{"compound": "CsCl-type CaPd", "space_group": "Pm-3m, #221", "method": "DFT (PBEsol)", "theoretical VBM–CBM gap [eV]": 0.00}
{"compound": "Lu6O12Te", "space_group": "R-3, #148", "method": "r2SCAN meta-GGA", "theoretical VBM–CBM gap [eV]": 3.22}
{"compound": "Rb2AlTi2BO8", "space_group": "P3", "method": "HSE06 hybrid DFT", "theoretical VBM–CBM gap [eV]": 6.00}
{"compound": "Cl6Cs2Ti", "space_group": "Fm-3m, #225", "system": "+1.6% biaxial strain in the (001) plane", "method": "GLLB-SC", "theoretical VBM–CBM gap [eV]": 3.96, "measured": "Cl6Cs2Ti (Fm-3m): optical gap 2.54 eV (film, optical absorption onset)"}
{"compound": "RhAsTe", "space_group": "P213", "method": "HSE06 hybrid DFT", "theoretical VBM–CBM gap [eV]": 1.03}
{"compound": "Al2KNaTe4", "space_group": "I-4, #82", "method": "HSE06 hybrid DFT", "theoretical VBM–CBM gap [eV]": 2.69}
{"compound": "IPSr2", "space_group": "R-3m, #166", "method": "HSE06@PBE", "theoretical VBM–CBM gap [eV]": 2.30}
{"compound": "Po4Sc2Sr", "space_group": "P2/c, #13", "method": "HSE06 hybrid DFT", "theoretical VBM–CBM gap [eV]": 0.99}
{"compound": "HgZn2PAs", "space_group": "P4mm", "method": "HSE06 hybrid DFT", "theoretical VBM–CBM gap [eV]": 0.00}
{"compound": "rhombohedral Ba2BiO6Ta", "method": "DFT-LDA", "theoretical VBM–CBM gap [eV]": 2.48, "measured": "Ba2BiO6Ta (R-3): band gap 3.2 eV (film, 40 nm, optical absorption)"}
{"compound": "antifluorite Li2Te", "space_group": "Fm-3m, #225", "method": "HSE06 hybrid DFT", "theoretical VBM–CBM gap [eV]": 3.38}
{"compound": "cubic BaF2", "space_group": "Fm-3m", "system": "+1.2% uniaxial strain along [001]", "method": "B3LYP", "theoretical VBM–CBM gap [eV]": 9.05, "measured": "unstrained BaF2 (Fm-3m): band gap 10.6 eV (probably a direct gap, at 298 K, by two-photon absorption)"}
{"compound": "AgCuSe", "space_group": "P212121, #19", "method": "HSE06 hybrid DFT", "theoretical VBM–CBM gap [eV]": 0.72}
{"compound": "AlGaN2", "space_group": "P4/nmm, #129", "system": "on the lattice of ScAlN2", "method": "DFT (PBEsol)", "theoretical VBM–CBM gap [eV]": 1.10}
{"compound": "In3Sn", "space_group": "I4/mmm, #139", "method": "DFT-LDA", "theoretical VBM–CBM gap [eV]": 0.00}
{"compound": "Cl5CsHg4", "space_group": "C2/m, #12", "method": "r2SCAN+rVV10", "theoretical VBM–CBM gap [eV]": 2.81}
{"compound": "BaTe2", "space_group": "I4/mcm, #140", "method": "HSE06 hybrid DFT", "theoretical VBM–CBM gap [eV]": 1.12}
{"compound": "AlCoFe3Ti3", "space_group": "R3m, #160", "method": "HSE06 hybrid DFT", "theoretical VBM–CBM gap [eV]": 0.64}
{"compound": "CsRb3Te2", "space_group": "P21/m", "method": "HSE06 hybrid DFT", "theoretical VBM–CBM gap [eV]": 2.58}
{"compound": "As2MnZn2", "space_group": "P-3m1, #164", "method": "HSE06 hybrid DFT", "theoretical VBM–CBM gap [eV]": 0.48}
{"compound": "cubic NaNbO3", "method": "HSE06@PBE", "theoretical VBM–CBM gap [eV]": 3.53, "measured": "band gap 3.29 eV (cubic perovskite)"}
{"compound": "Cl6CrRu", "space_group": "P-62m, #189", "method": "r2SCAN+U", "theoretical VBM–CBM gap [eV]": 0.65}
{"compound": "Sr2ZrGeO6", "space_group": "R32", "method": "HSE06 hybrid DFT", "theoretical VBM–CBM gap [eV]": 4.45}
{"compound": "BaLi3", "space_group": "Fm-3m, #225", "method": "r2SCAN meta-GGA", "theoretical VBM–CBM gap [eV]": 0.00}